Simulation summary

| formula | symmetry | case | method | remark | result | experiment |
|---|---|---|---|---|---|---|
| Mg$_3$Sc$_4$ | I4/mmm | - | r2SCAN | - | Mg–Mg nearest-neighbor distance 3.13 Å; nearest-neighbour bond length d(Sc–Mg) 3.22 Å; Sc–Sc nearest-neighbor distance 3.22 Å | - |
| Ca$_3$HfN$_6$Zr$_2$ | C2/m | aluminum-for-zirconium substitution (AlZr), growth conditions giving the lowest defect formation energy | r2SCAN with HSE06 band edges | - | midgap formation energy 2.32 eV | - |
| (100)-oriented zircon GdO$_4$V surface | - | terminated by O over GdVO$_2$, from the bulk band edges | HSE06 | - | surface ionization potential (IP) 8.64 eV | - |
| Au$_2$Bi$_3$ | P6$_3$/mmc | neutral bismuth monovacancy (VBi), under bismuth-rich conditions | r2SCAN+rVV10 | - | defect formation energy 0.72 eV | - |
| CoO$_3$Sn | R3c | at T = 300 K | r2SCAN+U | - | lattice thermal conductivity κ$_L$ 14 W/m·K; κ$_L$ (isotopically pure) 14 W/m·K; lattice thermal conductivity at a grain size of 100 nm 7.4 W/m·K; phonon thermal diffusivity D$_{ph}$ 4.9 mm²/s; volumetric heat capacity at constant volume 2.85 MJ/(m³ K); heat-capacity-weighted phonon–phonon linewidth in per cent of frequency 1.6 | - |
| Be$_2$F$_8$K$_3$ | R$\bar{3}$m | - | HSE06 | - | magnitude of the largest F magnetic moment within atomic spheres 0.17 μ_B | - |
| BiCsO$_5$Sr$_2$ | Immm | - | HSE06 | - | theoretical minimum direct band gap 2.87 eV; bandgap calculated with spin–orbit coupling (SOC) 2.81 eV; theoretical SOC-corrected minimum direct gap 2.91 eV | - |
| Mn$_3$(SeO$_3$)$_3$·H$_2$O | P$\bar{1}$ | - | r2SCAN+U | - | max. atomic-sphere spin moment m$_s$ 4.27 μ_B | ordered moment = 4.2 μB (triclinic selenite hydrate, for Mn, 2 K, neutron powder diffraction) |
| GePt$_4$Si$_3$Y$_2$ | P$\bar{4}$m2 | - | LAK | - | electronic density of states near the Fermi level (within about 0.4 eV) 0.435 states/eV per atom | - |
| GeAsTe3 | P21/m | - | r2SCAN+rVV10 | - | one-dimensional rms displacement of Ge atoms at 298 K 0.135 Å; one-dimensional rms displacement of As atoms at 298 K 0.140 Å; one-dimensional rms displacement of Te atoms at 298 K 0.117 Å | - |
| Mg4IrRhSn2 | P-6m2 | neutral Rh-on-Ir antisite, 32-atom cell | HSE06 | - | electronic density of states near the Fermi level (within about 0.4 eV) 0.327 states/eV per atom | - |
| CsTe$_2$Y | P6$_3$/mmc | - | r2SCAN | without LO-TO splitting | ω$_{max}$(Γ) 189 cm⁻¹ | - |